Ni$_3$(AsO$_4$)$_2$ [P-1, no. 2] (at 600 K) was studied in r2SCAN+U, where its median MFP of heat-carrying phonons equals 6.1 nm, its κ-weighted median phonon speed equals 3.2 km/s and its median lifetime of heat-carrying phonons equals 1.8 ps.

CaCr2O4 [C2/m] was studied in r2SCAN+U, where its G-modulus equals 66 GPa and its elastic modulus equals 170 GPa.

In$_2$NpSbO$_8$ [Cmmm, no. 65] was studied in DFT (r2SCAN), where its In-site V$_{zz}$ equals 4.16 ×10²¹ V/m², its quadrupole asymmetry parameter for indium equals 0.03, its magnitude of e²qQ/h at the In site equals 77.7 MHz, its highest In NQR frequency equals 12.9 MHz, its Sb-site V$_{zz}$ equals -8.66 ×10²¹ V/m² and its quadrupole asymmetry parameter for antimony equals 0.67.

A sheet of AgF (+2% biaxial strain in its plane) was studied in DFT (r2SCAN), where its conduction band minimum below the vacuum level equals 5.17 eV.

monoclinic ZrO2 [P21/c] was studied in DFT (r2SCAN), where its a-axis lattice constant equals 5.156 angstrom, its b lattice parameter equals 5.229 angstrom, its lattice parameter c equals 5.332 angstrom, its mass density equals 5.770 g/cm3, its average nearest-neighbor distance equals 2.089 angstrom and its lattice parameter β (conventional cell) equals 99.38 degrees. Measurements on ZrO2 (P21/c) find a = 5.147, b = 5.205, c = 5.319 Å (powder XRD, on the paper's own axes) and a density of 5.7 g/cm³ (monoclinic, given as specific gravity).

Within DFT (r2SCAN), Li$_5$NbO$_5$ [C2/m, no. 12] is found to have a band center of the strongest IR absorption of 340 cm^-1, an I$_{IR}$ of the strongest band of 1705 km/mol, an infrared intensity sum of 10085 km/mol and a frequency of the highest polar LO mode of 822 cm^-1.

LiCu$_2$Rh$_3$S$_6$ [R-3, no. 148] was studied in PBEsol0 (remark: doubtful: the cell and its end members may not have kept one structure), where its ΔE$_{mix}$ vs. P-3m1 LiRhS$_2$ and P-3m1 CuRhS$_2$ equals 0.239 meV per atom.

RhZnGa [Pmmm] was studied in DFT (r2SCAN), where its 400–700 nm absorption cross section per volume of a sphere in water in the small-particle limit equals 33 μm²/μm³ and its 700–1350 nm absorption cross section per volume of a sphere in water in the small-particle limit equals 7.2 μm²/μm³.